We ran rVV10 on TiCl2 in No. 42 (-0.5% equibiaxial strain in (010)) and found that its volume is 20 Å³ per atom.
When Nb2TaIrO8 in No. 44 is calculated with PET-OMat-S (machine-learned potential), the volume is 12 Å³ per atom.
We ran AM05 on alpha-Ti in No. 194 (+1.2% equibiaxial strain in (10-10)) and found that its volume is 17 Å³ per atom. In experiments on unstrained Ti (P63/mmc), the volume is 17.66 Å³/atom (diffraction).
We ran r2SCAN+rVV10 on LaAcO2Te in No. 156 and found that its volume is 24 Å³ per atom.